First-principles data

With r²SCAN+rVV10 shifted to the HSE06 gap, we obtain for triclinic CsPdHBr6 (P-1) a refractive index at long wavelengths of 2.63, an electronic permittivity of 6.92, a refractive index at 589 nm of 2.97, a birefringence at long wavelengths of 0.609, a birefringence at 589 nm of 1.032 and an onset of direct absorption at 1 per μm of 1.51 eV.
With r²SCAN shifted to the HSE06 gap, we obtain for Li2O (Fm-3m) a refractive index at long wavelengths of 1.61, an electronic permittivity of 2.60, a refractive index at 589 nm of 1.63, a Abbe number of 54, an onset of direct absorption at 1 per μm of 7.16 eV and a calculated onset above band gap of 0.51 eV. In the lab, it shows a refractive index of 1.644 (at 589 nm, handbook value) and an electronic permittivity of 2.68 (infrared reflectivity).